compound; symmetry; case; method; remark; result; experimental value
hexagonal molybdenum trifluoride; P6_3/mcm; -; r2SCAN+U; -; net magnetization 0.0 μB/atom; -
monoclinic rhodium beryllium germanide Rh5Be4Ge; C2/m; -; DFT (r2SCAN); -; "signed distance to the hull of all other phases (positive above) 1 meV/atom; density of states at the Fermi level 0.25 per eV per atom"; -
monoclinic uranium titanium silicide U2Ti3Si4; P2_1/c; -; DFT (r2SCAN); -; "mass per unit volume 7.64 g/cm3; signed distance to the hull of all other phases (positive above) -16 meV/atom; cohesive energy 5.50 eV/atom; density of states at the Fermi level 0.81 per eV per atom"; -
cubic titanium orthosilicate; F-43m; -; SevenNet-0 (machine-learned potential); without LO-TO splitting; highest-frequency Γ mode without LO–TO splitting 1060 cm⁻¹; -
rock-salt zinc oxide; Fm-3m; -; hybrid DFT (HSE06); -; theoretical E_g 2.7 eV; ZnO (wurtzite, P63mc): band gap = 3.37 eV
β-zirconium monosilicide; Cmcm; -; DFT-PBE; -; net magnetization 0.0 μB/atom; -
trigonal barium gold zinc antimonide Ba3Au2Zn2Sb4; P-3m1; -; r2SCAN+rVV10; -; "mass per unit volume 7.18 g/cm3; signed distance to the hull of all other phases (positive above) 33 meV/atom; cohesive energy 3.47 eV/atom; density of states at the Fermi level 0.04 per eV per atom"; -
cubic As1 Cu6 Pt1; Fm-3m; Pd_Pt defect, 1 in every 4 substituted; DFT (r2SCAN); -; substitution energy E_sub 0.3 eV; -
VO(AsO4); Cc; element: Li; DFT (r2SCAN); -; "average Li binding energy at interstitial sites 3.63 eV/atom; mean lithium intercalation potential 3.63 V; volume expansion upon Li insertion -3.4 %; lithium atoms accommodated per host formula unit 1; energy above competing phases after full Li insertion -1 meV/atom"; -
orthorhombic lead tin chloride PbSn2Cl6; P2_12_12_1; -; r2SCAN+rVV10; -; net magnetization 0.0 μB/atom; -
rhombohedral In1 Sb1 Se1 Te2; R3m; uniaxial strain ∥ [1-100]: +0.75%; PBE+D3(BJ); -; "energy difference ΔE with respect to the unstrained lattice 0.278 meV/atom; stress along the uniaxial loading direction (positive for tension) 0.410 GPa"; -
BaHf(BO3)2; R-3; -; DFT (r2SCAN); -; net magnetization 0.0 μB/atom; -
tetragonal strontium yttrium scandium oxide SrYScO4; P4_122; -; DFT (r2SCAN); -; net magnetization 0.0 μB/atom; -
Na2Au3In; R-3m; -; DFT-PBE; -; net magnetization 0.0 μB/atom; -
antiperovskite Sr3PbO; Pm-3m; -; DFT-PBEsol; -; volume per atom 27 Å³ per atom; volume = 27.32 Å³/atom (diffraction)
orthorhombic calcium phosphide; Pnma; start: r²SCAN; GW (G0W0 from r2SCAN); -; theoretical E_g 2.1 eV; -
cubic Y4NiZn3 intermetallic; Im-3m; -; DFT (r2SCAN); -; "mass per unit volume 5.84 g/cm3; signed distance to the hull of all other phases (positive above) 28 meV/atom; cohesive energy 3.55 eV/atom; density of states at the Fermi level 0.73 per eV per atom"; -
tetragonal RuRhAl2 intermetallic; P4/mmm; 2/2 SL; DFT-PBE; -; theoretical E_g 0.0 eV; -
monoclinic strontium manganese oxide Sr8Mn8O21; P2/m; neutral Vac_O defect; r2SCAN+U; -; total magnetic moment change ΔM upon vacancy formation 0.00 μ_B; -
breithauptite (nickel antimonide); -; uniaxial strain ∥ [0001]: -1.5%; SevenNet-l3i5 (machine-learned potential); -; "energy difference ΔE with respect to the unstrained lattice 1.490 meV/atom; stress along the uniaxial loading direction (positive for tension) -1.835 GPa"; -
rock-salt ZrN; Fm-3m; -1.5% biaxial strain in the (001) plane; WC; -; volume per atom 12 Å³ per atom; unstrained ZrN (Fm-3m): volume = 11.99 Å³/atom (diffraction)
monoclinic samarium vanadate; P2_1/c; temperature: 300; Boltzmann equation in r2SCAN; -; "avg. lattice thermal conductivity (LTC) at room temperature with the r2SCAN meta-GGA 2.32 W/m·K; smallest principal value of the lattice thermal conductivity tensor at room temperature from the Boltzmann transport equation with r²SCAN 2.08 W/m·K; highest-to-lowest directional ratio of lattice thermal conductivity κ_l at room temperature obtained by solving the BTE with r2SCAN force constants 1.24; mean relative phonon linewidth at room temperature (r2SCAN) 3.2 %; fraction of the phonon thermal conductivity carried by interband tunneling at room temperature (r2SCAN BTE) 20 %"; -
orthorhombic potassium sodium indium arsenide K2NaInAs2; Ibam; -; hybrid DFT (HSE06); -; "theoretical smallest direct band-gap energy E_g,dir 1.32 eV; mass per unit volume 3.43 g/cm3"; K2NaInAs2 (orthorhombic): density = 3.461 g/cm³ (calculated from X-ray cell)
CaGe2F6; Pmn21; -; DFT-PBE; -; theoretical smallest direct band-gap energy E_g,dir 4.93 eV; -
orthorhombic As1 In2 Sb1; Pmm2; -; DFT-PBEsol; -; volume per atom 31 Å³ per atom; -
rhombohedral antimony; -; (10-10) in-plane biaxial strain of +1%; DFT (r2SCAN); doubtful; "near-Fermi-level density of states (DOS, window half-width ≈ 0.2 eV) 0.058 states/eV per atom; directionally averaged bare plasma frequency 1.760 eV"; -
orthorhombic Al1 B1 N2; Pmm2; under 4 GPa pressure; GLLB-SC; -; conduction-band effective mass 0.47 m_e; -
monoclinic sodium yttrium bromide NaYBr4; P2/c; -; DFT (r2SCAN); -; formation energy from the elements -2.0 eV/atom; -
trigonal hafnium zirconium nitride HfZr2N3; P-3m1; (10-10)-oriented surface, film thickness 11.0 Å; DFT (LDA); -; E_surf 3.0 J/m^2; -
orthorhombic TaW2 intermetallic; Fmmm; -; PET-OMAD-S (machine-learned potential); -; bulk modulus B_0 253 GPa; -
AcBe2F7; Cm; -; hybrid DFT (HSE06); -; theoretical E_g 9.7 eV; -
L12 TiPd3; Pm-3m; uniaxial strain ∥ [001]: -1.6%; DFT-PBEsol; doubtful; near-Fermi-level density of states (DOS, window half-width ≈ 0.2 eV) 0.317 states/eV per atom; -